First-principles data

## SbNO [I2₁2₁2₁]
GGA-PBEsol results
atomic volume: 20.0 Å³/atom

## cobalt aluminum chromium oxide CoAlCrO₄ [Imma]
r2SCAN+U results
shear modulus G: 92 GPa
Young's modulus (Y): 240 GPa

## francium rubidium americium chloride Fr₂RbAmCl₆ [Fm3̄m]
r2SCAN+rVV10 results
principal component of the electric field gradient at the francium site: -0.70 ×10²¹ V/m²
EFG asymmetry parameter η at the Fr site: 0.00
principal component of the electric field gradient at the rubidium site: 0.33 ×10²¹ V/m²
EFG asymmetry parameter η at the Rb site: 0.00
absolute value of the nuclear quadrupole coupling constant of rubidium: 1.08 MHz
highest NQR transition frequency for Rb: 0.540 MHz

## C9H9BrO [P21/c]
HSE results
calculated E_g (direct): 5.00 eV
calculated electronic band gap E_g with SOC included: 4.99 eV

## ordered Cs₀.₂₅K₀.₂₅Rb₀.₅BrF [Amm2]
r2SCAN+D4 results
E_form: -2.04 eV/atom

## Mg₂Nb₂Ir₃ intermetallic [R3̄m]
r²SCAN results
incompressibility: 149 GPa

## GaAl₆P₃As₄ [P1̄]
WC results
N(E) within ~0.4 eV of E_F: 0.364 states/eV per atom

## SrMg6Cu2 [P4/mmm]
r²SCAN results
mean atoms-in-molecules (AIM) charge on Sr: 1.34 e
mean atoms-in-molecules (AIM) charge on Mg: 0.50 e
mean atoms-in-molecules (AIM) charge on Cu: -2.17 e

## P₂O₃ [P2₁]
r2SCAN+rVV10 results
atomic volume: 14.0 Å³/atom
lab value: P2O3 (P21/m): volume 16.60 Å³/atom (diffraction)

## Cu₂AuAsSe₄ [I4̄2m]
r2SCAN with spin–orbit coupling results
remark: The undoped crystal's own electrons and holes change the coefficient by 10 μV/K or more up to 10²¹ per cm³ at 300 K, up to 10²¹ at 600 K and up to 10²¹ at 900 K, and the second set's often at heavier doping and lower temperature too. Those values hang on the overlap, and on giving electrons and holes the same relaxation time. r2SCAN can close a real gap
electrical conductivity per relaxation time σ/τ of the undoped material at room temperature: 35 ×10¹⁸ per Ω m s
electrical conductivity per relaxation time σ/τ of the undoped material at 600 K: 38 ×10¹⁸ per Ω m s
electrical conductivity per relaxation time σ/τ of the undoped material at 900 K: 44 ×10¹⁸ per Ω m s

## SrCa₃Au intermetallic [P2₁/m]
r²SCAN results
principal component of the electric field gradient at the strontium site: -1.86 ×10²¹ V/m²
EFG asymmetry parameter η at the Sr site: 0.59
absolute value of the nuclear quadrupole coupling constant of strontium: 13.7 MHz
highest NQR transition frequency for Sr: 2.22 MHz

## ordered PbS₀.₂Se₀.₆Te₀.₂ [I4mm], uniaxial strain ∥ [001]: -0.75%
GGA-PBEsol results
lowest zone-center optical phonon frequency (negative if imaginary): -39.41 cm-1

## TaFeIrGa intermetallic [F4̄3m]
r²SCAN results
C_abs/V of a small sphere in water (400–700 nm): 7.9 μm²/μm³
C_abs/V of a small sphere in water (700–1350 nm): 4.5 μm²/μm³

## CdI2-type TiTe₂
PBEsol with spin–orbit coupling results
Drude plasma frequency in the a direction: 3.8 eV
plasma energy along the c axis: 2.0 eV

## barium selenide BaSe₂ [I4/mcm], temperature: 600, bands: hse06, carriers: electrons, doping: 19
strained cells' stresses (r2SCAN+rVV10) results
P-wave modulus M as provided to AMSET: 69 GPa

## platinum tin selenide Pt₃Sn₄Se₄ [P1]
r2SCAN+rVV10 results
exfoliation energy: 28.4 meV Å⁻²
exfoliation energy per unit area without the van der Waals term: 10.8 meV Å⁻²

## Ag₂CdSnSeS₃ [Cm], lithium on the cadmium site (Li_Cd)
HSE results
(1-/0) acceptor level above the valence band: 0.06 eV
(1-/0) acceptor level below the conduction band: 1.06 eV

## titanium sulfide TiS₂ [I4/m]
HSE results
calculated energy band gap: 0.99 eV
lab value: TiS2 (P-3m1): band gap 0.3 eV (give or take 0.1, an indirect gap, at an unstated temperature, by angle-resolved photoemission, on a nearly stoichiometric sample)

## CrNiRuAl [F-43m]
r²SCAN results
g(E_F): 0.46 per eV per atom

## α-quartz SiO2 [P3221], F on O's site next to Mg on Si's site
HSE results
remark: the host may rearrange around F_O(0); the host may rearrange around Mg_Si(0)
pair binding energy for neutral pair from neutral constituents (energy released on pairing): 6.38 eV

## Zr₆PdIn intermetallic [I4/mmm]
r²SCAN results
reflectivity for light of wavelength 450 nm: 51 %
reflectivity for light of wavelength 550 nm: 63 %
reflectivity for light of wavelength 633 nm: 63 %
reflectivity for light of wavelength 650 nm: 63 %

## strontium scandium indium oxide Sr₂Sc₃InO₈ [Cm], +2.25% biaxial strain parallel to (100)
GGA-PBEsol results
atomic volume: 12.9 Å³/atom

## bixbyite Sc₂O₃, manganese on the scandium site (Mn_Sc), position 24d, fractional coordinates 0.29, 0, 0.25, growth limit with the lowest E_form for this defect
r2SCAN with HSE06 band edges results
defect formation energy of the +4 charge state for E_F at the valence band edge: -1.95 eV
defect formation energy of the +2 charge state for E_F at the valence band edge: -2.41 eV
defect formation energy of the +1 charge state for E_F at the valence band edge: -1.89 eV
defect formation energy of the 0 charge state for E_F at the valence band edge: 0.39 eV
defect formation energy of the -1 charge state for E_F at the valence band edge: 3.68 eV
defect formation energy of the -2 charge state for E_F at the valence band edge: 9.37 eV

## Sr2Rh4GeBi3 [P-4m2]
r²SCAN results
plasma energy: 3.97 eV
root-mean-square Fermi velocity: 4.95 ×10⁵ m/s
ρλ: 16.0 ×10⁻¹⁶ Ω m²
lowest plasma frequency ω_p: 2.86 eV
largest principal plasma frequency: 4.42 eV
resistivity × MFP along the best axis: 12.4 ×10⁻¹⁶ Ω m²